LiSr3MoO6 (C2/c, No. 15) was studied in r2SCAN+U, where its Mo 4d orbital occupancy per atom equals 3.5, its Mo 4d-band center vs. VBM (occupied states) equals -4.89 eV, its O 2p orbital occupancy per atom equals 5.2 and its O 2p-band center vs. VBM (occupied states) equals -3.27 eV.
CdMgSSe (P-4m2, No. 115) was studied in r²SCAN, where its minimum optical phonon frequency ω_min at the Γ point (imaginary modes negative) equals 45.61 1/cm, its orientationally averaged electronic relative permittivity εr,∞ equals 4.865, its n_avg (long-wavelength limit, mean over directions) equals 2.206 and its optical birefringence (extraordinary minus ordinary) equals -0.014.
type-II clathrate Si (Fd-3m, No. 227) was studied in r²SCAN (remark: without LO-TO splitting), where its ω_max(Γ) equals 488 1/cm. Experimentally, Si (diamond cubic, Fd-3m) has a highest zone-centre phonon of 520 cm⁻¹ (single crystal, micro-Raman).
Within r²SCAN, Mn13Si2 (P-1, No. 2) is found to have a DOS(EF) of 0.64 per eV per atom.
C7H16N8O4S2 (C2, No. 5) was studied in r2SCAN+rVV10, where its closest H–N contact distance equals 1.01 Å, its closest C–H contact distance equals 1.09 Å, its closest C–O contact distance equals 1.25 Å, its closest C–N contact distance equals 1.31 Å and its closest C–S contact distance equals 1.68 Å.
NaCl·H2O (Pmma, No. 51) was studied in r2SCAN+rVV10, where its average electron effective mass equals 0.46 m₀.
Electron transport in YTaO4 (P2_1/c, No. 14) was studied in HSE06 + SOC, where its thermopower S with 1e+18 carriers/cm³ at 900 K equals -798 μV K⁻¹, its thermopower S with 1e+19 carriers/cm³ at 900 K equals -599 μV K⁻¹, its thermopower S with 1e+20 carriers/cm³ at 900 K equals -401 μV K⁻¹ and its thermopower S with 1e+21 carriers/cm³ at 900 K equals -205 μV K⁻¹.
Within HSE06, VAu4 (I4/mmm, No. 139) (+3% (001) biaxial strain, out-of-plane dimension fixed) is found to have a density of states within about 0.2 eV of the Fermi energy of 0.455 states/eV per atom, an energy difference ΔE with respect to the unstrained lattice of 28.58 meV/atom and an average of the two in-plane principal stresses (tension taken as positive) of 8.373 GPa.
KTiI3 (P1, No. 1) was studied in r2SCAN+U+rVV10, where its volume per atom equals 38.4 Å3/atom.
Within r²SCAN, Sr2Ir2Cu (Immm, No. 71) is found to have an ωp of 3.97 eV, a Fermi velocity vF (rms) of 7.00 ×10⁵ m/s, a ρλ of 22.9 ×10⁻¹⁶ Ω m², a smallest principal plasma frequency of 1.76 eV, a max. plasma freq. of 6.32 eV and a ρλ product along the best axis of 9.36 ×10⁻¹⁶ Ω m².
A neutral missing Te atom (site 1 of 3) in ordered PbSe0.375Te0.625 (Pmm2, No. 25) (simulation box of 32 atoms) was studied in HSE06, where its computed widest DOS gap near the Fermi level EF equals 0.336 eV and its computed HOMO-LUMO energy gap ΔEHL equals 0.202 eV.
Within r2SCAN + SOC, CaMg2SbAs (P3m1, No. 156) (remark: The undoped crystal's own electrons and holes change the coefficient by 10 μV/K or more up to 10¹⁸ per cm³ at 900 K, and the second set's often at heavier doping and lower temperature too. Those values hang on the gap, and on giving electrons and holes the same relaxation time. r2SCAN usually makes a gap too narrow. HSE06 gives these bands a gap of 1.36 eV) is found to have an intrinsic thermopower at 600 K with a scattering rate proportional to the density of states of 471 μV K⁻¹ and an intrinsic thermopower at 900 K with a scattering rate proportional to the density of states of 221 μV K⁻¹.
NiPtAu (I4mm, No. 107) was studied in r²SCAN, where its absorption cross section per particle volume (C_abs/V) for a small sphere immersed in water, 400 to 700 nm equals 15 μm²/μm³ and its absorption cross section per particle volume (C_abs/V) for a small sphere immersed in water, 700 to 1350 nm equals 3.1 μm²/μm³.
NiAuSn (Pnma, No. 62) was studied in r²SCAN, where its Ni 3d orbital occupancy per atom equals 9.0, its occupied Ni 3d band center relative to the Fermi level equals -1.75 eV, its Au 5d orbital occupancy per atom equals 9.6, its occupied Au 5d band center relative to the Fermi level equals -4.86 eV, its Sn 5s orbital occupancy per atom equals 1.6 and its occupied Sn 5s band center relative to the Fermi level equals -7.82 eV.
Within r2SCAN+U, CuNiPuO6 (P4_2nm, No. 102) is found to have a spontaneous magnetization of 0.12 T and a spin polarization at the Fermi level of 100 %.
Within r2SCAN+U, NaFe3(SO4)2(OH)6 (C2, No. 5) is found to have an RMS atomic displacement (O, a axis, 298 K) of 0.104 Å, an rms vibrational amplitude of O in the b direction at 298 K of 0.106 Å and a root-mean-square displacement of oxygen along the c axis at 298 K of 0.105 Å.
MgV3Ru4 (P4/mmm, No. 123) was studied in r²SCAN (remark: metallic, and in good metals electrons carry most of the heat), where its B/G ratio equals 1.78, its speed of sound (longitudinal) equals 6.28 km/s, its transverse sound velocity equals 3.56 km/s, its average acoustic velocity equals 3.96 km/s, its Debye temperature (ΘD) equals 492 K and its minimum lattice thermal conductivity κ_min equals 1.3 W/mK.
Hole carriers in AgCu2PS4 (Pmn2_1, No. 31) was studied in r2SCAN + SOC, where its thermopower S with 1e+18 carriers/cm³ at 900 K equals 694 μV K⁻¹, its thermopower S with 1e+19 carriers/cm³ at 900 K equals 496 μV K⁻¹, its thermopower S with 1e+20 carriers/cm³ at 900 K equals 307 μV K⁻¹ and its thermopower S with 1e+21 carriers/cm³ at 900 K equals 159 μV K⁻¹.
Within r²SCAN, LaHfCo (P4/nmm, No. 129) is found to have a reflectance at 450 nm of 57 %, a reflectance at 550 nm of 52 %, a reflectance at 633 nm of 56 % and a reflectance at 650 nm of 56 %.
Within r²SCAN, Nd2NCl3 (Pbcn, No. 60) is found to have a dimensionless Fröhlich coupling strength for electrons of 3.23, an electron polaron binding energy of 119 meV, a polaron mass for electrons of 1.9 m₀ and a ⟨ħω_LO⟩ of 35 meV.
RbLi2InBr5Cl (P1) (at 4 GPa) was studied in PBEsol, where its minimum optical phonon frequency ω_min at the Γ point (imaginary modes negative) equals 44.44 1/cm, its orientationally averaged electronic relative permittivity εr,∞ equals 3.473 and its n_avg (long-wavelength limit, mean over directions) equals 1.864.
O vacancy in quartz-type BAsO4 (P3121) (site 6c at 0.13 0.72 0.29) was studied in HSE06, where its trap level Et − Ev (2+/0) equals 2.37 eV and its trap depth Ec − Et (2+/0) equals 4.20 eV.
Pb3Hf2O9F2 (C2/c, No. 15) was studied in G0W0@r2SCAN, where its electron energy at the onset of rapid impact ionization from G0W0 equals 7.8 eV, its onset energy of fast impact ionization for holes (G0W0) equals 3.6 eV, its electron lifetime τ(Ec + 15 eV) from G_0W_0 equals 2.04 fs and its computed G0W0 band gap used for the impact ionization rates equals 1.52 eV.
Within r²SCAN, Sb in dilute solid solution in hexagonal C40 TiSi2 is found to have a solution energy of Sb relative to its pure element of 0.87 eV, a dissolution energy of antimony at saturation of 0.87 eV, a ΔV per Sb atom of 9.7 Å^3 and an enthalpy of solution at saturation relative to that from the pure element of 0.00 eV.
ScNi (Pm-3m, No. 221) was studied in r²SCAN, where its absorption cross section per particle volume (C_abs/V) for a small sphere immersed in water, 400 to 700 nm equals 20 μm²/μm³ and its absorption cross section per particle volume (C_abs/V) for a small sphere immersed in water, 700 to 1350 nm equals 9.1 μm²/μm³.
FeSbSe (P2_1/c, No. 14) was studied in r2SCAN + SOC (remark: The undoped crystal's own electrons and holes change the coefficient by 10 μV/K or more up to 10¹⁹ per cm³ at 600 K and up to 10²⁰ at 900 K, and the second set's often at heavier doping and lower temperature too. Those values, of which some even have their sign reversed, hang on the gap, and on giving electrons and holes the same relaxation time. r2SCAN usually makes a gap too narrow), where its intrinsic σ/τ at 600 K equals 0.018 ×10¹⁸ per Ω m s and its intrinsic σ/τ at 900 K equals 0.29 ×10¹⁸ per Ω m s.
Within r2SCAN+rVV10, tetragonal MnIr(110)/anti-ThCr2Si2-type Gd2BiO2(101) is found to have an interfacial work of separation of 1.93 J/m2, a minimum interfacial distance of 2.71 Å and a contact potential across the interface of 1.23 eV.
RuCuGa2 (Cmme, No. 67) was studied in r²SCAN, where its reflectance at 450 nm equals 47 %, its reflectance at 550 nm equals 45 %, its reflectance at 633 nm equals 44 % and its reflectance at 650 nm equals 44 %.
Within LDA, VZnGa2 (I-4m2, No. 119) (+2.4% uniaxial strain parallel to [001]) is found to have a density of states within about 0.2 eV of the Fermi energy of 0.443 states/eV per atom, a mean carrier speed at the Fermi energy of 3.944 10⁵ m/s, an energy difference ΔE with respect to the unstrained lattice of 5.137 meV/atom and a tension-positive uniaxial stress of 5.128 GPa.
YV6Sn4Ge2 (P6/mmm, No. 191) was studied in r²SCAN, where its average Bader volume per Y atom equals 15.1 Å^3, its average Bader volume per V atom equals 12.7 Å^3, its average Bader volume per Sn atom equals 23.6 Å^3 and its average Bader volume per Ge atom equals 21.5 Å^3.
ScMgRh4Ga2 (P4/mmm, No. 123) was studied in r²SCAN, where its unscreened plasma energy of the conduction electrons equals 4.05 eV, its lowest volume plasmon energy Ep equals 15.57 eV, its solar absorptance αs (opaque) equals 47 %, its luminous transmittance T_lum for a 10 nm thin film equals 25 %, its spectral extent of optical hyperbolicity equals 0.00 eV and its average interband contribution to Im(ε) in the 800–2500 nm range equals 28.
Within r²SCAN, LaFe12B6 (R-3m, No. 166) is found to have a B 2p orbital occupancy per atom of 2.8 and an occupied B 2p band center relative to the Fermi level of -4.13 eV.